DFT results

Task: estimate the SevenNet-0 (machine-learned potential) result for Ca3Zn2P4 [C2/m].
Answer: formation energy per atom -0.90 eV atom⁻¹

Q: What does r2SCAN+rVV10 give for PtC₁₀N₂H₈Br₂Cl₂ [No. 2]?
A: The abs(CQ) for Br is 581 MHz, the highest-frequency Br NQR line is 291 MHz, the electric field gradient Vzz at Cl is 20.5 ×10²¹ V/m², the ηQ(Cl) is 0.01, the abs(CQ) for Cl is 40.6 MHz and the highest-frequency Cl NQR line is 20.3 MHz.

Task: estimate the r²SCAN result for tetragonal Mo₅Si₃ [No. 140] (at p = 2 GPa).
Answer: volume per atom 14.1 Å3/atom
As measured, Mo5Si3 (I4/mcm) at ambient pressure has a volume of 14.17 Å³/atom (diffraction).

Task: estimate the r2SCAN+rVV10 result for cubic CoAl(110) on an orthorhombic SrSn(010) substrate.
Answer: work of separation (WoS) 1.38 J m-2, shortest film–substrate distance 2.67 Å and work function of the film minus that of the substrate 2.84 eV

Task: estimate the AM05 result for Cu₂InLaO₄ [No. 164].
Answer: elastic Debye temperature θD 272.0 K

Task: estimate the r²SCAN result for AuMg₂Pd₅ [No. 55].
Answer: DOS(EF) 0.73 per eV per atom

Q: What does r²SCAN give for Cu₃FeSe₄ [No. 31]?
A: The shear modulus is 17.3 GPa, the modulus of elasticity is 48.1 GPa, the Poisson's ratio σ is 0.39, the theoretical density is 5.66 g/cm³, the hydrostatic bulk modulus is 70.2 GPa and the universal elastic anisotropy index is 0.37.

Task: estimate the r²SCAN result for P₃YZn₃ [No. 194].
Answer: linear pressure coefficient of Eg -28.2 meV/GPa, calculated band gap volume deformation potential 2.34 eV, calculated volume deformation potential of the minimum direct band gap 0.10 eV and hydrostatic bulk modulus 82.9 GPa

Q: What does r²SCAN give for BaN₆Zr₄ [No. 63]?
A: The Ba 5p orbital occupancy per atom is 5.9, the band center ε_5p − E_VBM of occupied Ba states is -11.39 eV, the Zr 4d orbital occupancy per atom is 2.1, the band center ε_4d − E_VBM of occupied Zr states is -2.95 eV, the N 2p orbital occupancy per atom is 4.2 and the band center ε_2p − E_VBM of occupied N states is -2.34 eV.

Task: estimate the r²SCAN result for Hg₂Pb₃S₄Te [No. 44].
Answer: hole effective mass (harmonic mean over directions) 1.613 m0

Task: estimate the GGA-PBEsol result for CN₃Ti₄ [No. 65].
Answer: density of electronic states g(E) within roughly 0.2 eV on either side of the Fermi level 0.360 states/eV per atom

Task: estimate the r2SCAN+rVV10 result for Fm-3m TaN(100) on Pm-3m RbCaF3(100).
Answer: shortest film–substrate distance 2.27 Å and interface dipole (ID) 2.90 eV